Computed values

Within GGA-PBEsol, TiW2TaCo8 (space group P3m1, No. 156) is found to have a volume of 11.8 Å³ per atom.
CaIn2 (space group P63/mmc) was studied in r²SCAN, where its volume equals 27.0 Å³ per atom.
Ca4SiTe2 (space group I-42d, No. 122) was studied in r²SCAN+rVV10, where its volume equals 28.8 Å³ per atom.
ordered AlP0.5As0.5 (space group R3m, No. 160) (+1.5% (0001) biaxial strain) was studied in SCAN, where its volume equals 22.1 Å³ per atom.
Within r²SCAN, Ca9Sn3O2 (space group P-3m1, No. 164) is found to have a volume of 24.9 Å³ per atom.
Within r²SCAN, KYMo2O8 (space group Pbcn, No. 60) is found to have a volume of 15.5 Å³ per atom.
NaCuVF7 (space group C2/c, No. 15) was studied in HSE, where its volume equals 14.6 Å³ per atom.
Within r²SCAN, Y3Pd8Zn (space group R3m, No. 160) is found to have a volume of 18.1 Å³ per atom.
Y2AgC (space group R-3m) was studied in mBEEF, where its volume equals 21.3 Å³ per atom.
Within r²SCAN, Fe2PdCo6 (space group C2/m) is found to have a volume of 11.6 Å³ per atom.
BaGaPO (space group P3m1) was studied in GGA-PBEsol, where its volume equals 21.3 Å³ per atom.
Within r²SCAN, AlThF7 (space group P212121) is found to have a volume of 13.8 Å³ per atom.
ordered InSi0.5Ge0.5S3 (space group Cm, No. 8) was studied in HSE06+D3(BJ), where its volume equals 21.4 Å³ per atom.
Cs2CuCl4 (space group Pnma, No. 62) was studied in rev-vdW-DF2, where its volume equals 32.0 Å³ per atom. Experiment gives it a volume of 32.88 Å³/atom (diffraction).
Cu3In (space group Pm-3m, No. 221) was studied in DFT-LDA, where its volume equals 13.0 Å³ per atom.
K4OI2 (space group I4/mmm, No. 139) was studied in r²SCAN+rVV10, where its volume equals 33.6 Å³ per atom.
Within HSE, La3YAl2O9 (space group P3m1) is found to have a volume of 13.5 Å³ per atom.
SrAu2MgGe (space group Imm2, No. 44) was studied in r²SCAN, where its volume equals 22.2 Å³ per atom.
Within PBEsol+D3, KNa2ZnH5 (space group Immm, No. 71) (-0.5% (001) biaxial strain) is found to have a volume of 12.1 Å³ per atom.
Within r²SCAN, V2Mn3Al3 (space group Immm, No. 71) is found to have a volume of 13.8 Å³ per atom.
LiScTe2 (space group R-3m) was studied in r²SCAN, where its volume equals 26.2 Å³ per atom.
ScZr2Se (space group Cmcm) was studied in r²SCAN, where its volume equals 21.1 Å³ per atom.
Within rev-vdW-DF2, 1T-NbTe2 (space group P-3m1, No. 164) (uniaxial [1-100] strain of -0.5%) is found to have a volume of 27.8 Å³ per atom. In the lab, unstrained NbTe2 (C2/m) shows a volume of 26.20 Å³/atom (diffraction).
Within PET-OMat-S (machine-learned potential), Ni6TaSb (space group Cmmm, No. 65) is found to have a volume of 12.6 Å³ per atom.